LaCoAl (C2/m), (010) surface, 4.4 Å film
functional: PBEsol+DMFT
electronic specific heat coefficient C<sub>el</sub>/T: 6.291 mJ/(mol K²)

HfTiGe (Ima2)
functional: PBEsol+DMFT
electronic specific heat coefficient C<sub>el</sub>/T: 3.774 mJ/(mol K²)

A15 Cr<sub>3</sub>Pt (No. 223)
functional: PBEsol+DMFT
electronic specific heat coefficient C<sub>el</sub>/T: 22.984 mJ/(mol K²)

Fe<sub>2</sub>Pt<sub>4</sub>SeS<sub>3</sub> (No. 8)
functional: PBEsol+DMFT
electronic specific heat coefficient C<sub>el</sub>/T: 18.48 mJ/(mol K²)

V<sub>2</sub>CAs<sub>2</sub> (No. 166), +1.5% biaxial strain in the (0001) plane
functional: PBEsol+DMFT
electronic specific heat coefficient C<sub>el</sub>/T: 9.515 mJ/(mol K²)

Pd<sub>2</sub>CoSn (No. 216)
functional: PBEsol+DMFT
electronic specific heat coefficient C<sub>el</sub>/T: 50.44 mJ/(mol K²)

Ca<sub>3</sub>Cr<sub>2</sub>O<sub>7</sub> (No. 139)
functional: PBEsol+DMFT
remark: not the ground state
electronic specific heat coefficient C<sub>el</sub>/T: 94.19 mJ/(mol K²)

Cu<sub>3</sub>NiAl<sub>6</sub> (No. 38)
functional: PBEsol+DMFT
electronic specific heat coefficient C<sub>el</sub>/T: 8.80 mJ/(mol K²)

Y<sub>2</sub>Cr<sub>2</sub>C<sub>3</sub> (No. 12)
functional: PBEsol+DMFT
electronic specific heat coefficient C<sub>el</sub>/T: 13.293 mJ/(mol K²)

La<sub>2</sub>Ni<sub>4</sub>Al<sub>3</sub>Si (No. 115), on the lattice of La2Pd4Al3Si
functional: PBEsol+DMFT
electronic specific heat coefficient C<sub>el</sub>/T: 21.68 mJ/(mol K²)

BaRh<sub>2</sub>P<sub>2</sub> (No. 139)
functional: PBEsol+DMFT
electronic specific heat coefficient C<sub>el</sub>/T: 9.245 mJ/(mol K²)
measured: Sommerfeld coefficient 9.2 mJ/(mol K²) (from 0.5 to 1.0 K, by heat capacity, on single crystals)

ZrRh<sub>2</sub>Cu (No. 225), on the lattice of NbRh2Cu
functional: PBEsol+DMFT
electronic specific heat coefficient C<sub>el</sub>/T: 9.268 mJ/(mol K²)

CsNbCl<sub>3</sub> (No. 194)
functional: PBEsol+DMFT
electronic specific heat coefficient C<sub>el</sub>/T: 8.875 mJ/(mol K²)

MoZn<sub>2</sub> (No. 63)
functional: PBEsol+DMFT
electronic specific heat coefficient C<sub>el</sub>/T: 3.495 mJ/(mol K²)

Co<sub>3</sub>Ge<sub>2</sub> (No. 166)
functional: PBEsol+DMFT
electronic specific heat coefficient C<sub>el</sub>/T: 25.950 mJ/(mol K²)

hexagonal vanadium disilicide (VSi2)
functional: PBEsol+DMFT
electronic specific heat coefficient C<sub>el</sub>/T: 6.936 mJ/(mol K²)
measured: Sommerfeld coefficient 6.06 mJ/(mol K²) (low-temperature specific heat)

TiS (Cmcm)
functional: PBEsol+DMFT
electronic specific heat coefficient C<sub>el</sub>/T: 4.776 mJ/(mol K²)

Nb4Ir5 (I4/mmm)
functional: PBEsol+DMFT
electronic specific heat coefficient C<sub>el</sub>/T: 14.661 mJ/(mol K²)

NbCoSe<sub>2</sub> (No. 115), +3.6% biaxial strain in the (001) plane, other dimensions held
functional: PBEsol+DMFT
electronic specific heat coefficient C<sub>el</sub>/T: 14.784 mJ/(mol K²)

ScTiAg<sub>4</sub> (No. 123)
functional: PBEsol+DMFT
electronic specific heat coefficient C<sub>el</sub>/T: 19.440 mJ/(mol K²)

Rh<sub>3</sub>S<sub>8</sub> (No. 148)
functional: PBEsol+DMFT
electronic specific heat coefficient C<sub>el</sub>/T: 14.43 mJ/(mol K²)

CoSn2 (Fm-3m), -1% biaxial strain in the (001) plane
functional: PBEsol+DMFT
electronic specific heat coefficient C<sub>el</sub>/T: 4.761 mJ/(mol K²)

Ru<sub>2</sub>IrCo<sub>3</sub>Ni<sub>2</sub> (No. 47), -1.5% biaxial strain in the (001) plane
functional: PBEsol+DMFT
electronic specific heat coefficient C<sub>el</sub>/T: 77.392 mJ/(mol K²)

TiCd (No. 129)
functional: PBEsol+DMFT
electronic specific heat coefficient C<sub>el</sub>/T: 3.622 mJ/(mol K²)